Simulation summary

With r2SCAN+rVV10, we obtain for amorphous Nb0.38Ti0.28W0.18Zr0.16O2.37 (remark: a learned potential made the glass) a lattice vibrational entropy at 300 K of 2.33 k_B per atom and a zero-point energy (ZPE) of 72.9 meV/atom.
With PBEsol+DMFT, we obtain for MoOsTa2 [#225] (+1.5% biaxial strain in the (111) plane) an electronic heat capacity coefficient of 3.076 mJ/(mol K²).
Calculations on Ga9Ir2La [#191] with DFT-r2SCAN yield an E above hull of 100 meV/atom, an atomization energy per atom of 4.07 eV atom⁻¹, a N(E_F) of 0.23 per eV per atom, a band-structure Sommerfeld coefficient γ_band of 6.5 mJ/(mol K²), a crystal density of 8.63 g/cm³ and a formation energy with SOC of -0.419 eV atom⁻¹.
With r2SCAN+rVV10, we obtain for SbSn5Te4 [#139] an E above hull of 17 meV/atom, an atomization energy per atom of 3.23 eV atom⁻¹, a N(E_F) of 0.24 per eV per atom, a band-structure Sommerfeld coefficient γ_band of 5.8 mJ/(mol K²), a crystal density of 6.59 g/cm³ and a formation energy with SOC of -0.202 eV atom⁻¹.
Calculations on CoNi3Te8V4 [#6] (double counting: fixed, bands: pbesol, kelvin: 600) with PBEsol+DMFT at 600 K with a fixed double counting yield a smaller of the magnetic-ion shares of the valence and conduction band edge states in DMFT, taken as 0 when no gap exists or a wide band sets it of 0.00 % and an electronic heat capacity coefficient by DMFT of 58 mJ/(mol K²).
With PBEsol+DMFT, we obtain for Co7Fe [#225] an electronic heat capacity coefficient of 98.40 mJ/(mol K²).
With DFT-r2SCAN, we obtain for Mn17YZr [#1] an E above hull of 54 meV/atom, an atomization energy per atom of 3.40 eV atom⁻¹, a N(E_F) of 0.55 per eV per atom, a band-structure Sommerfeld coefficient γ_band of 24.9 mJ/(mol K²) and a crystal density of 6.14 g/cm³.
In experiments on NiSi (Pnma), the Sommerfeld coefficient is 1.73 mJ/(mol K²). Calculations on NiSi (nickel monosilicide) [#59] with PBEsol+DMFT yield an electronic heat capacity coefficient of 1.204 mJ/(mol K²).
With r2SCAN+rVV10, we obtain for amorphous Se0.95Sb0.05 (remark: a learned potential made the glass) a lattice vibrational entropy at 300 K of 5.45 k_B per atom and a zero-point energy (ZPE) of 23.6 meV/atom.
With DFT-r2SCAN, we obtain for CeRu3B2 [P6/mmm] an E above hull of 0.0 meV/atom, an atomization energy per atom of 6.41 eV atom⁻¹, a N(E_F) of 0.65 per eV per atom, a band-structure Sommerfeld coefficient γ_band of 9.12 mJ/(mol K²) and a crystal density of 9.79 g/cm³.
Calculations on Ge2InLa2 [#127] with DFT-r2SCAN yield an E above hull of 0.0 meV/atom, an atomization energy per atom of 4.47 eV atom⁻¹, a N(E_F) of 0.47 per eV per atom, a band-structure Sommerfeld coefficient γ_band of 5.55 mJ/(mol K²) and a crystal density of 6.73 g/cm³.
With DFT-r2SCAN, we obtain for Ca2Mg5Y [#139] an E above hull of 62 meV/atom, an atomization energy per atom of 2.17 eV atom⁻¹, a N(E_F) of 0.70 per eV per atom, a band-structure Sommerfeld coefficient γ_band of 13.20 mJ/(mol K²) and a crystal density of 2.17 g/cm³.
Calculations on NiPtSe2 [#58] with PBEsol+DMFT yield an electronic heat capacity coefficient of 7.656 mJ/(mol K²).
With DFT-r2SCAN, we obtain for In4LaRu [#63] an E above hull of 35 meV/atom, an atomization energy per atom of 3.73 eV atom⁻¹, a N(E_F) of 0.47 per eV per atom, a band-structure Sommerfeld coefficient γ_band of 6.60 mJ/(mol K²) and a crystal density of 8.10 g/cm³.
With PBEsol+DMFT, we obtain for B2Fe2Ni [#71] an electronic heat capacity coefficient of 48.095 mJ/(mol K²).
With r2SCAN+U, we obtain for FeO6SbV [#102] a phonon contribution to the entropy (T = 50 K) of 4.5 J/(mol K), a phonon contribution to the entropy (T = 100 K) of 25.2 J/(mol K), a phonon contribution to the entropy (T = 200 K) of 85.5 J/(mol K), a phonon contribution to the entropy (T = 298 K) of 143.1 J/(mol K), a phonon contribution to the entropy (T = 600 K) of 274.5 J/(mol K) and a phonon contribution to the entropy (T = 1000 K) of 382.5 J/(mol K).
Calculations on Na6MgCl8 [Fm-3m] with a learned potential, quasi-harmonic to first order, at constant pressure, on a structure that the potential relaxed and DFT didn't yield a heat capacity at constant pressure at 300 K by a learned potential of 369 J/(mol K).
With DFT-r2SCAN, we obtain for Ir3Rh3V2 [#187] an E above hull of 0.0 meV/atom, an atomization energy per atom of 6.38 eV atom⁻¹, a N(E_F) of 0.44 per eV per atom, a band-structure Sommerfeld coefficient γ_band of 8.32 mJ/(mol K²), a crystal density of 15.07 g/cm³ and a formation energy with SOC of -0.498 eV atom⁻¹.
With DFT-r2SCAN, we obtain for Mg5ZnGa [P4/mmm] an E above hull of 101 meV/atom, an atomization energy per atom of 1.84 eV atom⁻¹, a N(E_F) of 0.35 per eV per atom, a band-structure Sommerfeld coefficient γ_band of 5.81 mJ/(mol K²) and a crystal density of 2.90 g/cm³.
With PBEsol+DMFT, we obtain for Y2Cr2B3 [C2/m] an electronic heat capacity coefficient of 13.125 mJ/(mol K²).
Calculations on FeCoB [Ima2] with PBEsol+DMFT yield an electronic heat capacity coefficient of 38.22 mJ/(mol K²).
Calculations on InPd7 [#139] (+1% uniaxial strain along [100]) with PBEsol+DMFT yield an electronic heat capacity coefficient of 21.992 mJ/(mol K²).
With r2SCAN+rVV10, we obtain for Ta2PTe2 [R-3m] an E above hull of 87 meV/atom, an atomization energy per atom of 5.64 eV atom⁻¹, a N(E_F) of 0.38 per eV per atom, a band-structure Sommerfeld coefficient γ_band of 4.50 mJ/(mol K²), a crystal density of 9.32 g/cm³ and a formation energy with SOC of -0.579 eV atom⁻¹.
Calculations on AuPdRhZr [#47] with PBEsol+DMFT yield an electronic heat capacity coefficient of 1.732 mJ/(mol K²).